Zr₂RuGe₂ [P4/mbm], neutral ruthenium self-interstitial (Ruᵢ), simulation box of 30 atoms; r²SCAN+rVV10; density of states within about 0.4 eV of the Fermi level: 0.413 states/eV per atom
tetragonal PdO, temp. 600 K; r2SCAN; frequency below which heat is carried in 100 nm grains (50%): 130 cm-1; frequency below which heat is carried in 100 nm grains (90%): 237 cm-1
SrGa2H6 [R3m]; PET-MAD-S 1.6+D3(BJ) (machine-learned potential); lowest optical phonon at the zone centre (negative if imaginary): -491.5 cm⁻¹
Ag₂Pd₁₄Te₉ [I4/m]; r2SCAN; electrons per atom (filled shells, Te 5p): 4.1; band centre from the Fermi level (filled shells, Te 5p): -4.23 eV
interface of Si₀.₅Ge₀.₅ with Ge, strained to Si₀.₆₈₇₅Ge₀.₃₁₂₅ (001); HSE06 + SOC; electron barrier from the first layer into the second: 0.213 eV; hole barrier from the first layer into the second: -0.530 eV; theoretical first layer's gap: 0.933 eV; theoretical second layer's gap: 0.616 eV
WNi₄Pd₃ [I4/mmm]; r2SCAN; net magnetic moment: 0.00 μB/atom
Ag6AuGe [Amm2]; r2SCAN; resistivity times mean free path along worst axis: 16.8 ×10⁻¹⁶ Ω m²
BaS(100)/Si(110), lattice match 4; r²SCAN+rVV10 with HSE06 band edges; valence offset (film less substrate): -2.35 eV; conduction offset (film less substrate): -0.396 eV
AcBiCr2O6 [R3]; r²SCAN+U; theoretical least direct gap: 2.90 eV; theoretical band gap with spin-orbit coupling: 2.36 eV
AgPbSb [F4̄3m]; r2SCAN; bulk modulus: 59 GPa
NaTlAs2O6 [C2/c]; r2SCAN; volume: 15.9 Å³/atom
Au₂InAlSe₄ [I4̄]; r²SCAN+rVV10; interband ε2 (0.5 eV): 2.8; interband ε2 (0.75 eV): 2.7; interband ε2 (1 eV): 2.7; interband ε2 (1.25 eV): 2.8; interband ε2 (1.5 eV): 3.1; interband ε2 (2 eV): 7.9
PtCdBi [F-43m]; r²SCAN+rVV10; density: 12.35 g/cm³; energy above competing phases: 9 meV/atom; cohesive energy: 3.63 eV/atom; states at Fermi level: 0.33 per eV per atom
CuZnP2O7 [P-1], at 600 K; r2SCAN; lattice thermal conductivity (a): 2.9 W/(m K); lattice thermal conductivity (b): 3.0 W/(m K); lattice thermal conductivity (c): 1.8 W/(m K)
Ba₃La₄O₉ [R3]; r2SCAN (remark: doubtful); hole mass (harmonic mean over directions): 2.256 m_e
MgZr₂Zn [P4mm]; r2SCAN; hydrostatic bulk modulus: 75.1 GPa
NbNi2Si2 [P4/mbm]; r2SCAN; density: 7.177 g/cm³; mean distance to the nearest neighbour: 2.431 Å; lattice constant a: 6.862 Å; lattice constant c: 2.618 Å; mean distance from the Nb site to its 14 nearest neighbours: 2.806 Å
amorphous Si90Ta10 oxynitride with 40% N; a learned potential; density: 3.247 g/cm³; number density: 76.380 atoms/nm³; mean coordination of the cations: 4.097
K₄OsO₅ [C2]; r2SCAN; shear modulus: 16 GPa; Young's modulus: 41 GPa
MgCdTeSe [Cc]; r²SCAN+rVV10; rms displacement at 298 K (Te, a): 0.125 Å; rms displacement at 298 K (Te, b): 0.130 Å; rms displacement at 298 K (Te, c): 0.128 Å; rms displacement at 298 K (Se, a): 0.124 Å; rms displacement at 298 K (Se, b): 0.129 Å; rms displacement at 298 K (Se, c): 0.119 Å
Au₂O(SeO₃)₂ [Pba2]; r²SCAN+rVV10; field gradient Vzz (Se): -34.4 ×10²¹ V/m²; field gradient's asymmetry (Se): 0.10
HfTi₃O₈ [P1̄]; r²SCAN+rVV10; volume: 10.1 Å³/atom
BaTaSbO₆ [P3̄1c]; r2SCAN; quadrupole coupling size (Ta): 515 MHz; highest NQR line (Ta): 110 MHz; field gradient Vzz (Sb): 0.113 ×10²¹ V/m²; field gradient's asymmetry (Sb): 0.00; quadrupole coupling size (Sb): 1.48 MHz; highest NQR line (Sb): 0.444 MHz
HgTe [F-43m]; rVV10; volume: 37.2 Å³/atom; vs measured: volume = 34.01 Å³/atom (diffraction)
Hf₄In₅Ga₂ [P2/m]; r2SCAN; colour CIELAB (L*): 78; colour CIELAB (a*): 0.00; colour CIELAB (b*): 0.00; colour CIELAB (C*): 0.00
C34H26F2N10O4Pd [P-1]; r²SCAN+rVV10; energy above hull: 377 meV/atom; cohesive energy: 5.07 eV/atom; density: 1.69 g/cm³
HfSiO₄ [I4₁/amd], boron-fluorine pair (B_{Si}–F_{O}); HSE06 (remark: shallow levels aren't counted); highest stable charge: 1 e; lowest stable charge: -2 e
GaSe(0001) (P6₃/mmc)/HfS₂(0001); r²SCAN+rVV10 with HSE06 band edges; valence offset (film less substrate): 1.42 eV; conduction offset (film less substrate): 1.37 eV
PdNiIn3 [P-3m1], (11-20) surface, 6.7 Å film; MACE-MPA-0 (machine-learned potential); surface energy: 0.76 J/m2
La₂₁Mn₈C₁₂Bi₇ [Fm3̄m]; r2SCAN; bulk modulus: 55 GPa
Rb₄La₃YS₈ [R3̄m], temp. 300 K; r²SCAN+rVV10; frequency below which heat is carried in 100 nm grains (50%): 51 cm-1; frequency below which heat is carried in 100 nm grains (90%): 107 cm-1
Sc₂Ta₂N [I4₁22]; r2SCAN; density: 8.96 g/cm³; energy above competing phases: 442 meV/atom; cohesive energy: 6.19 eV/atom; states at Fermi level: 0.73 per eV per atom